We ran r²SCAN on Ba5In4Te4S7 [Imm2] (remark: signs depend on the cell's orientation) and found that its second-order NLO tensor element d33 is -10.4 pm/V, its second-order NLO tensor element d32 is 7.88 pm/V and its second-order NLO tensor element d31 is 0.61 pm/V. We ran r²SCAN on La₂CoIr [Amm2] and found that its density of states at the Fermi level is 0.64 per eV per atom. We ran r2SCAN shifted to the HSE06 gap on ZnAu₂F₁₂ [C2/c] and found that its direct optical absorption onset E_onset at 1 μm⁻¹ is 4.16 eV, its calculated absorption onset energy minus bandgap is 0.15 eV, its direct optical absorption onset E_onset at 10 μm⁻¹ is 4.38 eV, its α_direct at λ = 589 nm is 0.00 per μm and its theoretical maximum power conversion efficiency of a 0.5 μm thick solar cell from direct absorption is 0.0 %. We ran r²SCAN on ThMgSi₂ [I4₁/amd] and found that its density of states at the Fermi level is 0.60 per eV per atom. When Bi₂InNbO₇ [Imma] is calculated with r2SCAN+SOC, the valence-band spin splitting Δ_v is 0.00 meV, the VB spin-splitting coefficient α is 0.00 eV Å, the conduction-band spin splitting is 0.00 meV and the coefficient α of the linear-in-k spin splitting in the conduction band is 0.00 eV Å. When a defect pair of a P atom occupying a C lattice site and a H interstitial in 4H-SiC is calculated with HSE, the (2+/0) defect level above the top of the valence band is 1.14 eV and the (2+/0) defect level below the bottom of the conduction band is 2.00 eV. We ran GGA-PBEsol on Ni₂Co₃RuSi₄ [Fmm2] and found that its volume per atom is 11.9 Å³ per atom. We ran r²SCAN on TbPoF [P2₁3] and found that its volume per atom is 23.4 Å³ per atom. When LiBiHgF₆ [P-31c] is calculated with r²SCAN, the m_h* (ab plane) is 1.8 m_0 and the hole effective mass along c is 1.3 m_0. We ran HSE on Zr₆RuN₄ [Cmcm] and found that its calculated bandgap energy is 0.00 eV. When Ni₂PtCu₂Zn₂ [C2/m] is calculated with r²SCAN, the Bader partial charge averaged over Ni sites is 0.03 e, the Bader partial charge averaged over Pt sites is -0.80 e, the Bader partial charge averaged over Cu sites is 0.00 e and the Bader partial charge averaged over Zn sites is 0.37 e. When electron transport in HgGa₄P₄Se [R3m] is calculated with r2SCAN+SOC, the peak thermoelectric power factor per relaxation time at 300 K for a thermopower magnitude of 100 μV/K or more is 15 ×10¹⁰ W/(m K² s) and the peak thermoelectric power factor per relaxation time at 600 K for a thermopower magnitude of 100 μV/K or more is 51 ×10¹⁰ W/(m K² s). We ran r2SCAN+SOC on AgMgGaSe₃ [Cm] (remark: The undoped crystal's own electrons and holes change the coefficient by 10 μV/K or more up to 10¹⁹ per cm³ at 900 K, and the second set's often at heavier doping and lower temperature too. Those values hang on the gap, and on giving electrons and holes the same relaxation time. r2SCAN usually makes a gap too narrow. HSE06 gives these bands a gap of 1.30 eV) and found that its intrinsic S(600 K) along the σ_max axis is -209 μV K⁻¹, its intrinsic S(900 K) along the σ_max axis is -133 μV K⁻¹, its undoped Seebeck coefficient along the second-best conducting direction at 600 K is -599 μV K⁻¹, its undoped Seebeck coefficient along the second-best conducting direction at 900 K is -424 μV K⁻¹, its Seebeck coeff. (intrinsic, 3rd most conductive direction, 600 K) is -655 μV K⁻¹ and its Seebeck coeff. (intrinsic, 3rd most conductive direction, 900 K) is -454 μV K⁻¹. We ran r2SCAN+rVV10 with HSE06 band edges on Ti₅Al₂C₃ (0001) [R-3m] on a 4H SiC (0001)A substrate (remark: this method failed a lab check: a barrier's change between two metals on one substrate) and found that its n-SBH is 1.73 eV and its p-SBH is 1.41 eV. When MgHgS₂ [Cm] is calculated with r²SCAN, the first-order pressure coefficient of the electronic gap is 43.5 meV/GPa, the calculated derivative of the band gap with respect to ln V is -2.54 eV, the calculated dE_g^dir/d ln V is -2.54 eV and the bulk modulus is 58.5 GPa. As measured, BiSeBr (Pnma) has a smallest direct gap of 1.54 eV (film, room-temperature photoluminescence peak). When BiSeBr [P2₁/m] (lattice parameters set to BiSeCl values) is calculated with HSE06+D3, the calculated smallest direct gap is 2.144 eV. We ran HSE on HgZn2CdSSe3 [Cm] and found that its formation energy per atom is -0.70 eV/atom. We ran r2SCAN+rVV10 on Ba₄CaSe₅ [R-3m] (temp. 600 K) and found that its lattice heat conductivity is 1.8 W m-1 K-1, its isotopically pure lattice thermal conductivity is 1.8 W m-1 K-1, its lattice thermal conductivity at a grain size of 100 nm is 1.5 W m-1 K-1, its lattice thermal diffusivity is 1.5 mm²/s, its volumetric heat capacity at constant volume is 1.21 MJ/(m³ K) and its anharmonic linewidth/frequency (heat-capacity-weighted, %) is 3.1. When a vacant Ga site in AgMg₂GaS₄ [I-42m] is calculated with HSE (remark: further charges may be stable), the (3+/2+) defect level above the top of the valence band is 0.26 eV, the (3+/2+) defect level below the bottom of the conduction band is 3.01 eV, the (2+/+) defect level above the top of the valence band is 0.44 eV, the (2+/+) defect level below the bottom of the conduction band is 2.82 eV, the (+/0) defect level above the top of the valence band is 1.05 eV and the (+/0) defect level below the bottom of the conduction band is 2.22 eV. We ran r2SCAN+rVV10 on Sr₄GeSe₅ [I4] and found that its bulk modulus K is 45 GPa. We ran r²SCAN on Sc2Cu7 [R-3m] and found that its Re ε_r at 633 nm wavelength is -6.5 and its imaginary part of the dielectric constant at a wavelength of 633 nm is 11. When the (100) surface plane of Fe₃CoAl₄ [P4/mmm] (terminated by 4 Al, with Fe₃Co beneath and, on the other side, Fe₃Co-terminated, with 4 Al beneath) is calculated with r²SCAN, the mean surface energy γ is 2.60 J/m^2 and the mean tensile surface stress τ (in-plane average) is 1.4 N/m. When melt-quenched amorphous Ge₃₉As₂₄Se₃₇ is calculated with r2SCAN+rVV10 (remark: a learned potential made the glass), the density ρ is 4.802 g cm⁻³, the Young's modulus is 35.610 GPa, the average number of nearest neighbors per atom is 3.033, the mean bond length is 2.456 Å and the E_form is -0.060 eV/atom. When monolayer PdS₂ supported on Co (0001) is calculated with r2SCAN+rVV10 with HSE06 band edges (remark: the sheet didn't stay whole; this method failed a lab check: a barrier's change between two contacts, against spectra), the n-SBH is 0.707 eV and the p-SBH is 1.53 eV.